First-principles data

Q: What does r²SCAN, at 300 K with vibrations give for hexagonal AlBS3 (No. 173)?
A: The volume at 300 K with vibrations by r2SCAN is 25.05 Å³ per atom.

Task: estimate the r²SCAN result for monoclinic PbPdIO6 (No. 5).
Answer: distance to the next valence band of its spin 0.90 eV

Task: estimate the SCAN+rVV10 result for Sc2GeSb2Te7 (P-3m1) (-1% biaxial strain in the (0001) plane).
Answer: calculated smallest direct gap 0.439 eV

Task: estimate the GGA-PBEsol result for Li4RuH5 (I4/m).
Answer: formation energy -0.43 eV per atom

Q: What does HSE give for Sr3GeO (Pnma)?
A: The calculated least direct gap is 0.76 eV, the calculated band gap with spin-orbit coupling is 0.71 eV, the density is 4.52 g/cm³ and the energy above competing phases is -12 meV/atom.

Task: estimate the r²SCAN with HSE06 band edges result for V5Si3 on Si(110), with segregated Hf (remark: this method failed its lab check).
Answer: electron barrier 0.37 eV and hole barrier 0.75 eV

Task: estimate the r²SCAN result for monoclinic Ga2S3 (No. 9).
Answer: bulk modulus 38 GPa
Experimentally, it has a bulk modulus of 47 GPa (powder, high-pressure X-ray diffraction).

Q: What does r²SCAN + SOC give for Ba2SrCaSb2O (Immm) (remark: The undoped crystal's own electrons and holes change the coefficient by 10 μV/K or more up to 10¹⁹ per cm³ at 900 K, and the second set's often at heavier doping and lower temperature too. Those values hang on the gap, and on giving electrons and holes the same relaxation time. r2SCAN usually makes a gap too narrow. HSE06 gives these bands a gap of 0.76 eV)?
A: The undoped conductivity over relaxation time (a, 300 K) is 4.1e-05 ×10¹⁸ per Ω m s, the undoped conductivity over relaxation time (a, 600 K) is 0.025 ×10¹⁸ per Ω m s, the undoped conductivity over relaxation time (a, 900 K) is 0.26 ×10¹⁸ per Ω m s, the undoped conductivity over relaxation time (b, 300 K) is 2.9e-05 ×10¹⁸ per Ω m s, the undoped conductivity over relaxation time (b, 600 K) is 0.017 ×10¹⁸ per Ω m s and the undoped conductivity over relaxation time (b, 900 K) is 0.19 ×10¹⁸ per Ω m s.

Q: What does r²SCAN give for orthorhombic SrNi (No. 63)?
A: The elastic constant (C11) is 68.4 GPa, the elastic constant (C12) is 29.2 GPa, the elastic constant (C13) is 18.0 GPa, the elastic constant (C22) is 31.0 GPa, the elastic constant (C23) is 25.6 GPa and the elastic constant (C33) is 87.0 GPa.

Task: estimate the r²SCAN result for tetragonal Lu2Au2Sn (No. 136).
Answer: states at the Fermi level 0.26 per eV per atom

Q: What does r²SCAN give for monoclinic La2Si (No. 12)?
A: The net magnetic moment is 0.00 μB per atom.

Task: estimate the r²SCAN + SOC result for free holes in orthorhombic Hf(SO4)2 (No. 62) (remark: The holes are so heavy that they may hop rather than move in bands, which the calculation assumes).
Answer: Seebeck coefficient at 900 K (doping 1e+18 per cm³) 870 μV/K, Seebeck coefficient at 900 K (doping 1e+19 per cm³) 672 μV/K, Seebeck coefficient at 900 K (doping 1e+20 per cm³) 473 μV/K and Seebeck coefficient at 900 K (doping 1e+21 per cm³) 275 μV/K